Calculated properties

Formula & Symmetry & Case & Functional & Static refractive index in the independent-particle approximation & IPA birefringence Δn(0) in the static limit & expt. \\
\hline
NbSiCl8 & C2/m & gap: HSE06, wavelength: 589, thickness: 500 & r2SCAN+rVV10 with independent particles and HSE06's gap, at long wavelengths & 1.94 & 0.213 & - \\
double perovskite Cs2AgGaBr6 & Fm-3m & gap: HSE06, wavelength: 589, thickness: 500 & r2SCAN+rVV10 with independent particles and HSE06's gap, at long wavelengths & 2.10 & 0.000 & - \\
Hg7Ga11Ge7P25 & P1 & gap: HSE06, wavelength: 827, thickness: 500 & r2SCAN with independent particles and HSE06's gap, at long wavelengths & 3.30 & 0.032 & - \\
Rb4ZrTe3Se & Pnma & gap: HSE06, wavelength: 589, thickness: 500 & r2SCAN with independent particles and HSE06's gap, at long wavelengths & 2.06 & 0.042 & - \\
TiNbSbO6 & C2 & gap: G0W0, wavelength: 589, thickness: 500 & r2SCAN with independent particles and G0W0's gap, at long wavelengths & 2.30 & 0.078 & - \\
double perovskite Ba2MgMoO6 & - & gap: G0W0, wavelength: 589, thickness: 500 & r2SCAN with independent particles and G0W0's gap, at long wavelengths & 2.16 & 0.000 & - \\
CsSbF6 & R-3 & gap: HSE06, wavelength: 589, thickness: 500 & r2SCAN with independent particles and HSE06's gap, at long wavelengths & 1.44 & 0.008 & refractive index 1.406 (powder, at 589 nm, along c, grain immersion in white light) \\
niobium oxydibromide & P-1 & gap: HSE06, wavelength: 473, thickness: 500 & r2SCAN+D4 with independent particles and HSE06's gap, at long wavelengths & 2.35 & 0.412 & - \\
B3AsSe6 & Pa-3 & gap: HSE06, wavelength: 405, thickness: 500 & r2SCAN with independent particles and HSE06's gap, at long wavelengths & 2.20 & 0.000 & - \\
ScOBr & Pmmn & gap: own, wavelength: 589, thickness: 500 & r2SCAN+D4 with independent particles and r2SCAN+D4's gap, at long wavelengths & 2.01 & 0.194 & - \\
orthorhombic LuFeO3 & Pnma & gap: HSE06, wavelength: 589, thickness: 500 & r2SCAN+U with independent particles and HSE06's gap, at long wavelengths & 2.20 & 0.053 & - \\
BaMgAs2O7 & P2_1/c & gap: G0W0, wavelength: 205, thickness: 500 & r2SCAN+rVV10 with independent particles and G0W0's gap, at long wavelengths & 1.65 & 0.014 & - \\